DFT results

Na(N2H4)2(BH4) in Cc was studied in r²SCAN (remark: without LO-TO splitting), where its maximum zone-center phonon frequency (no LO-TO splitting) equals 3499 cm⁻¹. GaAl3P2As2 in R3m was studied in PBEsol (remark: without LO-TO splitting), where its maximum zone-center phonon frequency (no LO-TO splitting) equals 441 cm⁻¹. In2S2BrI in Cm was studied in LDA (remark: without LO-TO splitting), where its maximum zone-center phonon frequency (no LO-TO splitting) equals 314 cm⁻¹. Cr2Mn3Al in P4/mmm (at 10 GPa) was studied in PBEsol (remark: without LO-TO splitting), where its maximum zone-center phonon frequency (no LO-TO splitting) equals 406 cm⁻¹. Within HSE06, La2AgIn3 in P3m1 (at 6 GPa) (remark: without LO-TO splitting) is found to have a maximum zone-center phonon frequency (no LO-TO splitting) of 178 cm⁻¹. ordered GaSe0.5S0.5 in P3m1 (+1.5% uniaxial strain along [1-100]) was studied in HSE06+D3(BJ) (remark: without LO-TO splitting), where its maximum zone-center phonon frequency (no LO-TO splitting) equals 350 cm⁻¹. As measured, unstrained GaSe0.5S0.5 (alloy, layered hexagonal, P63/mmc) has a highest zone-centre phonon of 340 cm⁻¹ (Raman spectroscopy). ThCr2Si2-type LaCo2Si2 in I4/mmm was studied in r²SCAN (remark: without LO-TO splitting), where its maximum zone-center phonon frequency (no LO-TO splitting) equals 380 cm⁻¹. Within PBEsol, SrAl2O4 in Pnma (at 5 GPa) (remark: without LO-TO splitting) is found to have a maximum zone-center phonon frequency (no LO-TO splitting) of 766 cm⁻¹. Within HSE06+D3, AuC2N3 in Cmcm (remark: without LO-TO splitting) is found to have a maximum zone-center phonon frequency (no LO-TO splitting) of 2523 cm⁻¹. Within r²SCAN, CaO (+1.8% shear strain between [110] and [001]) (remark: without LO-TO splitting) is found to have a maximum zone-center phonon frequency (no LO-TO splitting) of 285 cm⁻¹. Measurements on unstrained CaO (Fm-3m) find a highest zone-centre phonon of 311 cm⁻¹. RuRhNiCo in Cmm2 was studied in PET-OMat-S (machine-learned potential) (remark: without LO-TO splitting), where its maximum zone-center phonon frequency (no LO-TO splitting) equals 247 cm⁻¹. NbSe2 in P42/mnm (at 2.5 GPa) was studied in PBEsol (remark: without LO-TO splitting), where its maximum zone-center phonon frequency (no LO-TO splitting) equals 291 cm⁻¹.